Computed values

We ran r2SCAN meta-GGA on the yttrium aluminum oxide YAlO3 (Pnma, no. 62) and found that its bulk-to-shear modulus ratio is 1.67, its speed of sound (longitudinal) is 8.39 km s⁻¹, its transverse sound velocity is 4.84 km s⁻¹, its Debye-averaged speed of sound is 5.38 km s⁻¹, its θD is 739 K and its minimum lattice thermal conductivity is 2.1 W m⁻¹ K⁻¹. As measured, it has a longitudinal speed of sound of 8.127 km/s (isotropic value from measured K) and a transverse speed of sound of 4.57 km/s (perovskite structure, polycrystal).

When La2Mg12Ag7 (P-6) is calculated with r2SCAN meta-GGA (remark: metallic, and in good metals electrons carry most of the heat), the bulk-to-shear modulus ratio is 3.94, the speed of sound (longitudinal) is 3.90 km s⁻¹, the transverse sound velocity is 1.70 km s⁻¹, the Debye-averaged speed of sound is 1.92 km s⁻¹, the θD is 203 K and the minimum lattice thermal conductivity is 0.51 W m⁻¹ K⁻¹.

When the Sr-Cu-Au-Al compound Sr2CuAu4Al3 (P-4m2, no. 115) is calculated with r2SCAN meta-GGA (remark: metallic, and in good metals electrons carry most of the heat), the bulk-to-shear modulus ratio is 4.32, the speed of sound (longitudinal) is 3.50 km s⁻¹, the transverse sound velocity is 1.47 km s⁻¹, the Debye-averaged speed of sound is 1.66 km s⁻¹, the θD is 180 K and the minimum lattice thermal conductivity is 0.47 W m⁻¹ K⁻¹.

We ran r2SCAN meta-GGA on the La-Ni-Al compound La3Ni4Al2 (C2/m, no. 12) (remark: metallic, and in good metals electrons carry most of the heat) and found that its bulk-to-shear modulus ratio is 3.80, its speed of sound (longitudinal) is 4.08 km s⁻¹, its transverse sound velocity is 1.80 km s⁻¹, its Debye-averaged speed of sound is 2.03 km s⁻¹, its θD is 223 K and its minimum lattice thermal conductivity is 0.58 W m⁻¹ K⁻¹.

When La3Ta2O2N5 (I4/mmm, no. 139) is calculated with r2SCAN meta-GGA, the bulk-to-shear modulus ratio is 2.04, the speed of sound (longitudinal) is 6.27 km s⁻¹, the transverse sound velocity is 3.42 km s⁻¹, the Debye-averaged speed of sound is 3.81 km s⁻¹, the θD is 468 K and the minimum lattice thermal conductivity is 1.2 W m⁻¹ K⁻¹.

We ran r2SCAN meta-GGA on the Hf-Mn-Ni compound HfMn2Ni9 (P4/mmm, no. 123) (remark: metallic, and in good metals electrons carry most of the heat) and found that its bulk-to-shear modulus ratio is 1.98, its speed of sound (longitudinal) is 5.68 km s⁻¹, its transverse sound velocity is 3.12 km s⁻¹, its Debye-averaged speed of sound is 3.48 km s⁻¹, its θD is 456 K and its minimum lattice thermal conductivity is 1.3 W m⁻¹ K⁻¹.

We ran r2SCAN meta-GGA on the zirconium nickel phosphide ZrNi5P2 (Immm, no. 71) (remark: metallic, and in good metals electrons carry most of the heat) and found that its bulk-to-shear modulus ratio is 2.44, its speed of sound (longitudinal) is 6.46 km s⁻¹, its transverse sound velocity is 3.33 km s⁻¹, its Debye-averaged speed of sound is 3.73 km s⁻¹, its θD is 482 K and its minimum lattice thermal conductivity is 1.4 W m⁻¹ K⁻¹.

We ran r2SCAN meta-GGA on the lutetium niobium oxide LuNbO4 (P2/c, no. 13) and found that its bulk-to-shear modulus ratio is 2.43, its speed of sound (longitudinal) is 5.74 km s⁻¹, its transverse sound velocity is 2.96 km s⁻¹, its Debye-averaged speed of sound is 3.32 km s⁻¹, its θD is 434 K and its minimum lattice thermal conductivity is 1.3 W m⁻¹ K⁻¹.

We ran r2SCAN meta-GGA on the Cr-Ru-Al compound CrRu4Al3 (I4/mmm, no. 139) (remark: metallic, and in good metals electrons carry most of the heat) and found that its bulk-to-shear modulus ratio is 1.97, its speed of sound (longitudinal) is 6.91 km s⁻¹, its transverse sound velocity is 3.80 km s⁻¹, its Debye-averaged speed of sound is 4.24 km s⁻¹, its θD is 535 K and its minimum lattice thermal conductivity is 1.5 W m⁻¹ K⁻¹.

When the Mg-Ni-Zn compound MgNiZn11 (C2/m, no. 12) is calculated with r2SCAN meta-GGA (remark: metallic, and in good metals electrons carry most of the heat), the bulk-to-shear modulus ratio is 4.57, the speed of sound (longitudinal) is 4.13 km s⁻¹, the transverse sound velocity is 1.70 km s⁻¹, the Debye-averaged speed of sound is 1.92 km s⁻¹, the θD is 235 K and the minimum lattice thermal conductivity is 0.71 W m⁻¹ K⁻¹.

We ran r2SCAN+rVV10 on Y8Si3AsTe3 (R-3m) (remark: metallic, and in good metals electrons carry most of the heat) and found that its bulk-to-shear modulus ratio is 1.53, its speed of sound (longitudinal) is 4.88 km s⁻¹, its transverse sound velocity is 2.88 km s⁻¹, its Debye-averaged speed of sound is 3.20 km s⁻¹, its θD is 313 K and its minimum lattice thermal conductivity is 0.64 W m⁻¹ K⁻¹.

When Mo2Te3Se (Pm, no. 6) is calculated with r2SCAN+rVV10, the bulk-to-shear modulus ratio is 1.80, the speed of sound (longitudinal) is 3.07 km s⁻¹, the transverse sound velocity is 1.73 km s⁻¹, the Debye-averaged speed of sound is 1.93 km s⁻¹, the θD is 196 K and the minimum lattice thermal conductivity is 0.42 W m⁻¹ K⁻¹.